Within rigid-ion Morse (force field), Ba2GeO4 [Ama2] is found to have a cell volume per atom of 18.7 Å3/atom.
LuSc2V3Ge3 [Immm] was studied in DFT-r2SCAN, where its cell volume per atom equals 18.2 Å3/atom.
Within r2SCAN+rVV10, GeSb₄Se₇ [P3̄m1] (+0.5% strain applied along the [11̄00] axis) is found to have a cell volume per atom of 26.3 Å3/atom.
Within r2SCAN+D4, zinc magnesium sulfide (ZnMgS₂) [P4/mmm] is found to have a cell volume per atom of 16.7 Å3/atom.
Within DFT-r2SCAN, iron aluminum germanide (FeAlGe) [P4₂/mmc] is found to have a cell volume per atom of 14.4 Å3/atom.
MgCo [P4/mmm] was studied in SCAN, where its cell volume per atom equals 14.2 Å3/atom. In experiments on MgCo (Fd-3m), the volume is 15.57 Å³/atom (diffraction).
Within DFT-r2SCAN, TiHg [P4/nmm] is found to have a cell volume per atom of 19.0 Å3/atom. In experiments on TiHg (P4/mmm), the volume is 18.29 Å³/atom (diffraction).
Pb₆S₂SeTe₃ [Pmmm] (+1.5% (001) biaxial strain) was studied in DFT-PBEsol, where its cell volume per atom equals 30.8 Å3/atom.
the Sc-Pt-Zn compound ScPt₂Zn [I4/mmm] (-0.75% strain applied along the [100] axis) was studied in HISS, where its cell volume per atom equals 15.5 Å3/atom.
aluminum zirconium titanium oxide (Al₄ZrTiO₁₀) [Amm2] was studied in rigid-ion Morse (force field), where its cell volume per atom equals 10.7 Å3/atom.
tin lead telluride (Sn₃PbTe₄) [Pm3̄m] was studied in DFT-r2SCAN, where its cell volume per atom equals 33.0 Å3/atom.
Cd3HgTl4Cl4 [I-42m] (-1.2% biaxial strain in the (001) plane) was studied in PET-OMat-S (machine-learned potential), where its cell volume per atom equals 31.6 Å3/atom.